Calculated properties

compound, symmetry, case, theory, remark, result, experimental value
BiPd2F8, C2/m, -, r2SCAN+rVV10, -, "number of 2p electrons per fluorine atom in filled states 5.6; fluorine 2p band centre (filled states only, Fermi level at zero) -4.76 eV", -
27R-SiC, -, +1% uniaxial strain along [0001], DFT (PBEsol), without LO-TO splitting, highest optical phonon frequency at Γ 925 1/cm, "unstrained SiC (3-layer polytype, F-43m): highest zone-centre phonon 795 cm⁻¹ (Raman)"
film of LuSi on SiGe(100), -, -, r2SCAN with HSE06 band edges, -, electron injection barrier 0.439 eV; hole injection barrier 0.595 eV, -
Cr3TeBr7, P3m1, -, r2SCAN+U+rVV10, -, number of 4p electrons per bromine atom in filled states 5.4; VBM-referenced center of mass of the occupied Br 4p partial DOS -2.39 eV, -
GaAl7O12, R-3, "Al and Ga on each other's sites, charge: 0", r2SCAN meta-GGA, -, defect formation energy E_form of a closely spaced antisite pair 0.00 eV, -
Ba2HfTiS6, R-3m, -, r2SCAN meta-GGA, -, average Bader volume per Ba atom 27.2 Å3; average Bader volume per Hf atom 11.8 Å3; average Bader volume per Ti atom 8.6 Å3; average Bader volume per S atom 27.8 Å3, -
c-BN(110)/trigonal Si3N4(10-10), -, -, r2SCAN+rVV10, -, ideal work of separation 1.62 J/m²; shortest nearest-neighbor distance across the interface 1.47 angstrom; dipole potential step across the interface -0.76 eV, -
CaRuO3, Cmcm, at 300 K, r2SCAN meta-GGA, -, heat-carrier mean free path (median) 26 nm; median speed of heat-carrying phonons 3.6 km s⁻¹; κ-weighted median phonon relaxation time 6.6 ps, -
Mn2Fe, Cmcm, -, r2SCAN meta-GGA, -, Fe magnetic moment 2.92 μB, -
Li2C2, Immm, (1 0 1)-oriented surface, r2SCAN meta-GGA, -, surface energy γ 0.35 J/m², -
CuSeO3·2H2O, P212121, -, r2SCAN+U, -, average volume per atom 10.1 Å3/atom, volume 10.28 Å³/atom (diffraction)
B20 NiSi, P213, "(0 0 1)-oriented surface, 11.2 Å film", r2SCAN+rVV10, -, electron work function 4.84 eV, NiSi (Pnma): work function 4.82 eV